First-principles data

Within r²SCAN+rVV10, KMoAsS in R3m is found to have a bulk elastic modulus of 77 GPa. Interstitial Br in GaPoBr in P21/c was studied in r²SCAN+rVV10 with HSE06 band edges, where its zero-phonon line energy E_ZPL for capture of an electron by the defect with charge 0 equals 1.21 eV, its d_FC (electron capture, initial charge state 0) equals 0.50 eV, its mean energy of the phonons coupled to electron capture by a center of charge 0 equals 14 meV, its classical barrier height E_b for radiationless electron capture at defect charge 0 equals 0.25 eV, its peak photon energy emitted if electron capture by the 0 charge state is radiative equals 0.71 eV and its 300 K emission peak width (FWHM) for capture of a CBM electron by the 0 charge state equals 0.38 eV. Within r2SCAN meta-GGA, Ta3GeC2 in P6_3/mmc is found to have a second-order elastic constant C11 of 386 GPa, a second-order elastic constant C12 of 171 GPa, a second-order elastic constant C13 of 202 GPa, a second-order elastic constant C33 of 341 GPa and a second-order elastic constant C44 of 152 GPa. Within r²SCAN+rVV10, MnP2S6 in C2 (temp. 600 K) is found to have a median velocity of phonons carrying heat along the worst-conducting direction of 1.9 km s⁻¹ and a τ_median of heat carriers along the axis of smallest κ of 17 ps. Hf4Ti2Ge3C3 in C2/c was studied in r2SCAN meta-GGA, where its electronic density of states N(E_F) with SO coupling equals 0.38 per eV per atom. Mo3WO6 in R3 was studied in HSE06 hybrid DFT (remark: doubtful: it includes the strain energy of another functional's geometry), where its energy of mixing ΔE_mix (reference states: Mo2O3 and W2O3, both in space group R-3c) equals -8.880 meV atom⁻¹. Within r2SCAN meta-GGA, Sc4ZrCd5 in P4/mmm (at the lattice parameters of Sc4ZrZn5) is found to have a mean distance to the closest neighbouring atom of 2.871 Å and an avg. NN distance at the Cd site (8 neighbors) of 2.882 Å. Within r2SCAN meta-GGA, Sc6Sb3As2Te in C2/m is found to have an absorption cross section per particle volume (C_abs/V) for a small sphere immersed in water, 400 to 700 nm of 12 μm²/μm³ and an absorption cross section per particle volume (C_abs/V) for a small sphere immersed in water, 700 to 1350 nm of 5.2 μm²/μm³. Within r²SCAN with HSE06 band edges, nitrogen substituting for selenium in CaMgSe2 in R-3m (at the defect's most favorable μ limit) is found to have a defect formation enthalpy with the Fermi energy at midgap of 1.71 eV. La2CoNiCu2Si4 in P4mm (superlattice, 1/1 stacking) was studied in DFT-LDA, where its theoretical band gap equals 0.00 eV. Mg2CoB2 in Pbam was studied in r2SCAN meta-GGA, where its G-modulus equals 73.2 GPa and its E equals 172 GPa. Zr2TiN in Immm was studied in r2SCAN meta-GGA, where its second-order elastic constant C44 equals 84.4 GPa, its second-order elastic constant C55 equals 47.0 GPa and its second-order elastic constant C66 equals 77.3 GPa. potassium magnesium carbonate (K2Mg(CO3)2) in R-3m was studied in r²SCANh, Reuss's bound, as under hydrostatic pressure, where its bulk elastic modulus equals 56 GPa. In the lab, K2Mg(CO3)2 (R-3m) shows a bulk modulus of 57 GPa (single crystal, synchrotron single-crystal XRD in a diamond-anvil cell). ThAg2P2 in P-3m1 (temp. 300 K) was studied in r2SCAN meta-GGA, where its κ_L along a equals 3.1 W/m·K, its κ_L,b equals 3.1 W/m·K and its phonon thermal conductivity parallel to c equals 2.4 W/m·K. Dy2NiMnO6 in P21/c (at 300 K) was studied in r²SCAN+U, where its κ_ph equals 7.3 W/m·K, its isotopically pure κ_ph equals 7.3 W/m·K, its lattice thermal conductivity at a grain size of 100 nm equals 4.3 W/m·K, its phonon thermal diffusivity equals 2.4 mm²/s, its constant-volume heat capacity equals 2.97 MJ/(m³ K) and its heat-capacity-weighted phonon–phonon linewidth in per cent of frequency equals 1.7. Within r²SCAN+rVV10, P21 HfZrO4(10-2) [ferroelectric hafnia (210)] on P63mc GaN(11-20) is found to have a work of separation of 1.63 J m-2, a shortest interatomic distance across the interface of 1.91 Å and an interfacial dipole of -0.36 eV. Ni12PtGe3 in P4/mmm was studied in r2SCAN meta-GGA, where its electronic density of states N(E_F) with SO coupling equals 1.02 per eV per atom. Within HSE06 + SOC, conduction-band electrons in Ca3ZnON2 in P4/mmm is found to have a thermopower at 900 K for a doping level of 1e+18 cm⁻³ of -717 μV/K, a thermopower at 900 K for a doping level of 1e+19 cm⁻³ of -520 μV/K, a thermopower at 900 K for a doping level of 1e+20 cm⁻³ of -323 μV/K and a thermopower at 900 K for a doping level of 1e+21 cm⁻³ of -133 μV/K. Within HISS, CoMnS3 in P21/m is found to have a highest spin moment of any atom of 3.753 Bohr magnetons. Within r2SCAN meta-GGA, Al5PAs3Sb in C2 (C2 order with 50% unlike pairs) is found to have a formation enthalpy of -0.55 eV/atom. Within r²SCAN+rVV10, Mg(NH3)2Cl2 in C2/m is found to have an E(VB) − E(VB−1) of 0.46 eV. AgMg2InS4 in Cm was studied in PBEsol, with HSE06's band energies (remark: not converged), where its momentum relaxation time τ_m for holes equals 8 fs. beta-Al2TiO5 in Cmcm (+0.75% biaxial strain in the (100) plane) was studied in rigid-ion Morse (force field) (remark: doubtful: it relaxed to a cell whose proportions differ from the given one's by over 8%), where its energy difference ΔE with respect to the unstrained lattice equals 0.708 meV atom⁻¹ and its mean biaxial stress (tension positive) equals 1.443 GPa. Cu5AuZn2 in Pbam was studied in r2SCAN meta-GGA, where its plasma energy equals 7.05 eV, its root mean square (RMS) electron velocity on the Fermi surface equals 9.62 ×10⁵ m/s, its ρλ equals 10.0 ×10⁻¹⁶ Ω m², its smallest intraband plasma frequency equals 6.87 eV, its plasma frequency along the direction where it is highest equals 7.20 eV and its figure of merit ρλ along the optimal transport axis equals 9.63 ×10⁻¹⁶ Ω m². Within r²SCAN+rVV10 with HSE06 band edges, Pnma Ca2SiO4(010) on Pnma Ca2GeO4(010), fit 2 is found to have a valence-band offset (Ca2SiO4 minus Ca2GeO4) of 0.103 eV and a conduction-band offset (Ca2SiO4 minus Ca2GeO4) of 0.580 eV. zinc-blende AlP in F-43m (on the r2SCAN structure) was studied in r²SCAN with independent particles and G0W0's gap, where absorption reaches 1 per μm (remark: by direct transitions alone, 1.86 eV above the indirect gap), where its theoretical optical bandgap equals 4.51 eV. Measurements on it find a band gap of 2.45 eV (300 K). Within HSE06 hybrid DFT, a missing tungsten atom paired with chlorine substituting for sulfur in 2H-tungsten disulfide in P6_3/mmc is found to have a (-1/0) CTL above the VBM of 0.32 eV, a (-1/0) CTL below the CBM of 1.19 eV, a (-2/-1) CTL above the VBM of 0.89 eV and a (-2/-1) CTL below the CBM of 0.62 eV. S on P's site in BaP4Te2 in Pnma (site 4c at 0.1 0.25 0.67, in the growth that favours it most) was studied in r²SCAN+rVV10 with HSE06 band edges (remark: further charges may be stable), where its defect formation enthalpy with the Fermi energy at midgap equals 1.31 eV. Within r2SCAN meta-GGA, Na2BaGeSb2(PO4)6 in C2/m is found to have a mass per unit volume of 3.74 g/cc and a cohesive energy of the solid of 5.09 eV/atom. Within r2SCAN meta-GGA, gamma-Ba4Ta2O9(0001) surface in P6_3/m is found to have a valence band maximum below the vacuum level of 3.50 eV. TaVMo6 in Cmmm was studied in r2SCAN meta-GGA, where its theoretical band gap equals 0.00 eV. a LiC(011) (Immm)/RuGe(100) (P2_13) stack was studied in r²SCAN+rVV10, where its work of separation equals 1.85 J m-2, its shortest interatomic distance across the interface equals 1.96 Å and its interfacial dipole equals -1.89 eV.